First-principles data

V-Co-Ru compound V2Co3Ru (space group Cmmm)
functional: DFT-r2SCAN
logarithmic derivative of the magnetic moment with respect to volume: 2.60
bulk modulus −V(∂P/∂V): 206 GPa

TaFe6P4 (space group P-6m2)
functional: r2SCAN with spin–orbit coupling
local orbital moment on Ta for spin quantisation along the a axis: -0.015 μB

C26H20N2 (space group C2)
functional: r2SCAN+rVV10 shifted to the HSE06 gap
calculated E_onset − E_g: 0.00 eV
direct optical absorption onset E_onset at 10 μm⁻¹: 2.84 eV
direct absorption coefficient at 589 nm: 0.00 per μm
ideal PCE at 0.5 μm absorber thickness (direct transitions only): 11.9 %

LiZnP (space group F-43m)
functional: G0W0 with the Wannier-Mott model (from r2SCAN)
remark: estimated for the indirect exciton, with the direct one at 2.71 eV, and with the binding by the Wannier-Mott model
calculated optical band gap (G0W0-BSE): 2.04 eV
experiment: band gap = 2.04 eV (optical measurement at room temperature)